Simulation summary

Within r2SCAN+rVV10, PbGeS3 (P21/c) is found to have a bulk modulus of 27 GPa.
LaCuNb2O7Cl (P4/mmm) was studied in r²SCAN, where its bulk modulus equals 157 GPa.
FeBe3 (P3m1) was studied in r²SCAN, where its bulk modulus equals 126 GPa.
BaCaPt2 (P-6m2) was studied in r²SCAN, where its bulk modulus equals 60 GPa.
Within PET-OMat-S (machine-learned potential), ScAgCdP2 (P3m1) is found to have a bulk modulus of 81 GPa.
Sr2Mg6Si3 (P-62m) was studied in r²SCAN, where its bulk modulus equals 45 GPa.
Within r²SCAN, Y4ZnSe3 (I4/mmm) is found to have a bulk modulus of 74 GPa.
CdAg6Al (P-6m2) was studied in PBEsol, where its bulk modulus equals 114 GPa.
HfTi6Mn2 (C2/m) was studied in r²SCAN, where its bulk modulus equals 135 GPa.
Ba3FeUSe6 (R-3c) was studied in r2SCAN+rVV10, where its bulk modulus equals 50 GPa.
Within MACE-MPA-0 (machine-learned potential), TiPdSi (Pnma) is found to have a bulk modulus of 162 GPa.
Within r²SCAN, Zr2Zn (I4/mmm) is found to have a bulk modulus of 104 GPa.
C7H5CuN5O3 (P-1) was studied in r2SCAN+rVV10, where its bulk modulus equals 19 GPa.
Sn2Ge2RuP4 (P1) was studied in PBEsol, where its bulk modulus equals 99 GPa.
CrSnF4 (C2/c) was studied in r2SCAN+U, where its bulk modulus equals 32 GPa.
C20H30MnN16O4S2 (P-1) was studied in r2SCAN+rVV10, where its bulk modulus equals 14 GPa.
Within r²SCAN, Ni7Sn3 (C2/m) is found to have a bulk modulus of 171 GPa.
YAu2Al3 (C2/m) was studied in r²SCAN, where its bulk modulus equals 112 GPa.
PrAlO3 (R-3c) was studied in r2SCAN+rVV10, where its bulk modulus equals 211 GPa.
Within MACE-MPA-0+D3(BJ) (machine-learned potential), Rb4K8SbAsBi2 (Imm2) is found to have a bulk modulus of 12 GPa.
Within r²SCAN, Ba2Au4ZnSi3 (P-4m2) is found to have a bulk modulus of 81 GPa.
Within r²SCAN, Mn3NiIr12 (P4/mmm) is found to have a bulk modulus of 292 GPa.
HfTiLiCuSn4 (Pmm2) was studied in PET-OMat-S (machine-learned potential), where its bulk modulus equals 81 GPa.
Within PBEsol, AgZrZn2 (P4/mmm) is found to have a bulk modulus of 114 GPa.
LaMg2SnSi (I4mm) was studied in r²SCAN, where its bulk modulus equals 60 GPa.
YScPt4Zn6 (Immm) was studied in PBEsol, where its bulk modulus equals 144 GPa.
In the lab, TiB2 (P6/mmm) shows a bulk modulus of 250 GPa (single crystal, 300 K, rectangular parallelepiped resonance). Within LDA, AlB2-type TiB2 (P6/mmm) is found to have a bulk modulus of 280 GPa.
Within r²SCAN, CrCoAl12 (Amm2) is found to have a bulk modulus of 108 GPa.
Cs3Nb2I9 (P6_3/mmc) was studied in r2SCAN+rVV10, where its bulk modulus equals 15 GPa.
In the lab, SnS2 (berndtite, P-3m1) shows a bulk modulus of 29 GPa (single crystal, linear P-V fit to 5 GPa, static compression). Within rVV10, SnS2 (P4_2/nmc) is found to have a bulk modulus of 31 GPa.
CoPtB2 (C2/m) was studied in r²SCAN, where its bulk modulus equals 230 GPa.
ordered W0.5Mo0.5O2 (Cmmm) was studied in r2SCAN+U, where its bulk modulus equals 234 GPa.